Simulation summary

ZnCd2Se3 [P3m1], -1% [0001] uniaxial strain by RS-DDH -> calculated band gap 1.68 eV; vs measured: unstrained ZnCd2Se3 (alloy, P63mc): band gap = 1.99 eV (295 K, photoluminescence)
ordered BaAg2Sb0.5As1.5 [P-4m2] by r2SCAN (remark: metallic, and in good metals electrons carry most of the heat) -> B/G 2.81, longitudinal wave speed c_L 3.59 km s⁻¹, shear sound velocity 1.76 km s⁻¹, average sound velocity 1.98 km s⁻¹, Debye temperature (Θ_D) 203 K, minimum phonon thermal conductivity 0.47 W m-1 K-1
Ti4Pd15Au [P4/mmm] by r2SCAN -> shortest Ti–Pd bond length 2.64 Å, shortest Pd–Au bond length 2.76 Å
As2GeO5 [Cmc21] by MACE-MPA-0 (machine-learned potential) -> lowest zone-centre optic mode frequency (negative when imaginary) 44.57 cm^-1
CrZr2AsSe4 [P3m1] by r²SCAN+rVV10 -> largest atomic magnetic moment 2.90 Bohr magnetons, μ_0M 0.00 T, magnitude of the spin polarisation of the Fermi-level density of states 37 %, FM stabilisation energy against the most favourable competing order -82 meV per magnetic atom
SrLa2RhO6 [P21/c] by r2SCAN -> Sr quadrupolar coupling constant C_Q (absolute value) 26.0 MHz, highest ν_NQR(Sr) 4.11 MHz, V_zz(Rh) -17.5 ×10²¹ V/m², EFG asymmetry parameter η at the Rh site 0.26
4H-carborundum, Ti-Sc pair (TiSi–ScSi) by HSE06 -> net magnetic moment of the defect with charge 0 1 Bohr magnetons, net magnetic moment of the defect with charge -1 0 Bohr magnetons
cuprite red copper oxide, H-vacancy pair (H_i–V_O) by r2SCAN (remark: the atom fills the vacancy) -> metastable transition level ε(0/+1) measured from the VBM 0.25 eV